Computed values

Sr2Ba3Si2N6 in C2/c was studied in r2SCAN meta-GGA, where its one-dimensional r.m.s. amplitude of vibration of barium atoms at 0 K equals 0.039 Å, its one-dimensional r.m.s. amplitude of vibration of strontium atoms at 0 K equals 0.041 Å, its one-dimensional r.m.s. amplitude of vibration of silicon atoms at 0 K equals 0.042 Å and its one-dimensional r.m.s. amplitude of vibration of nitrogen atoms at 0 K equals 0.060 Å.
The (11-20) surface of yttrium iron gallium germanide Y3FeGa3Ge2 in P-62m (terminated by 2 Ga, with FeGe2 beneath) was studied in r2SCAN meta-GGA, where its vacuum work function equals 4.36 eV.
Within DFT (PBEsol), ordered Ga0.5Al0.5P in P-4m2 is found to have a cell length a of 3.858 Å, a unit cell dimension c of 5.452 Å, a mass per unit volume of 3.246 g/cm3, an average nearest-neighbor distance of 2.361 Å, a distance from aluminum to the closest atom in its first coordination shell of 2.363 Å and a maximum distance from Al to its first-shell neighbors of 2.363 Å.
Within HSE06 hybrid DFT, the samarium iron carbide SmFe2C2 in I4/mmm is found to have a net magnetic moment μ of 1.06 μ_B/atom.
The Mg_Y defect in yttrium hafnium oxide Y4Hf3O12 in P-1 (Wyckoff 2i, x = 0.11, y = 0.13, z = 0.4, growth conditions giving the defect its lowest formation energy) was studied in r²SCAN with HSE06 band edges, where its defect formation enthalpy with the Fermi energy at midgap equals 0.11 eV.
Within PET-MAD-S 1.6 (machine-learned potential), the Sb_Se defect (next to 3 Hf) in ZrHfSe2Te2 in P-3m1 (substitution level 1/16) (remark: doubtful: it includes the strain energy of another functional's geometry) is found to have a substitutional energy of 2.46 eV.
Within r2SCAN meta-GGA, Zr4Pt2In5 in P2/m is found to have an avg. Im ε_inter for λ from 800 to 2500 nm of 37.
A random solid solution of ZnGe0.625Si0.375P2 in I-42d was studied in HSE06 hybrid DFT, where its calculated band gap equals 1.94 eV.
Within HSE06 + SOC, mobile electrons in CdBiO2Cl in P21/m is found to have a thermoelectric power at 300 K and a carrier density of 1e+18 cm⁻³ of -485 μV/K, a thermoelectric power at 300 K and a carrier density of 1e+19 cm⁻³ of -293 μV/K, a thermoelectric power at 300 K and a carrier density of 1e+20 cm⁻³ of -137 μV/K and a thermoelectric power at 300 K and a carrier density of 1e+21 cm⁻³ of -49 μV/K.
LiKSO4 in I-4 was studied in TM, where its atomic volume equals 15.5 Å³ per atom. When LiKSO4 (P63) is measured, the volume is 14.12 Å³/atom (diffraction).
Within r2SCAN meta-GGA, Ba2Mg6ZnGa intermetallic in R-3m is found to have a hyperbolic bandwidth of 0.00 eV and an avg. Im ε_inter for λ from 800 to 2500 nm of 40.
Na6MnBr8 in Fm-3m was studied in r²SCAN+U+rVV10, where its average spin moment m_s per Mn site including the moments it induces equals 5 Bohr magnetons.
Within PET-OMat-S (machine-learned potential), CGe2Si5 in P3m1 is found to have a softest optical mode frequency at q = 0 (negative if unstable) of 77.52 cm-1.
Within r2SCAN meta-GGA, Ti3Fe8Al intermetallic in R3m is found to have an electronic DOS at the Fermi energy of 0.59 per eV per atom.
FrReF8 in P4/nmm was studied in r²SCAN shifted to the HSE06 gap + SOC, where its ordinary refractive index at 589 nm equals 1.70 and its n_c(589 nm) equals 1.67.
Within r2SCAN meta-GGA, the cesium gallium oxide Cs3GaO3 in C2/m is found to have an atomic volume of 23.4 Å³ per atom.
Within r2SCAN meta-GGA, TaNbWRu intermetallic in F-43m is found to have an Im ε_inter at ħω = 3 eV of 26 and an Im ε_inter at ħω = 5 eV of 16.
A neutral Mg-on-Pd antisite (site 1 of 3) in Mg2Pd3Sn2 in R3m (28-atom cell, from the pure elements) was studied in DFT (PBEsol) (remark: doubtful), where its E_f equals 1.96 eV.
Within DFT (PBEsol), Fe3Ni intermetallic in Cmmm is found to have a net magnetic moment μ of 1.89 μ_B/atom.
Holes in K2Al2O3F2 in C2/m was studied in HSE06 + SOC, where its thermoelectric power at 900 K and a carrier density of 1e+18 cm⁻³ equals 764 μV/K, its thermoelectric power at 900 K and a carrier density of 1e+19 cm⁻³ equals 566 μV/K, its thermoelectric power at 900 K and a carrier density of 1e+20 cm⁻³ equals 368 μV/K and its thermoelectric power at 900 K and a carrier density of 1e+21 cm⁻³ equals 170 μV/K.
Within r²SCAN + SOC, holes in Rb2Se3 in Cmc21 (remark: The undoped crystal's own electrons and holes change the coefficient by 10 μV/K or more up to 10¹⁹ per cm³ at 900 K, and the second set's often at heavier doping and lower temperature too. Those values, of which some even have their sign reversed, hang on the gap, and on giving electrons and holes the same relaxation time. r2SCAN usually makes a gap too narrow. HSE06 gives these bands a gap of 1.55 eV) is found to have a peak relaxation-time-normalized power factor at 300 K of 8.4 ×10¹⁰ W/(m K² s), a peak relaxation-time-normalized power factor at 600 K of 11 ×10¹⁰ W/(m K² s) and a peak relaxation-time-normalized power factor at 900 K of 11 ×10¹⁰ W/(m K² s).
Tl2GeF4 in Fmm2 was studied in HSE06 hybrid DFT, where its calculated min. direct gap equals 3.92 eV, its calculated band gap with SOC equals 3.25 eV and its calculated SOC-corrected minimum direct gap equals 3.67 eV.
hexagonal AlPdTb was studied in r2SCAN meta-GGA, where its mass per unit volume equals 8.16 g/cm3, its E_hull (compound itself excluded from the hull) equals 11 meV/atom and its total DOS at the Fermi energy equals 0.63 per eV per atom.
Within r²SCAN+U, RbCr5O8 in C2/m is found to have a heat of formation of -2.29 eV atom⁻¹.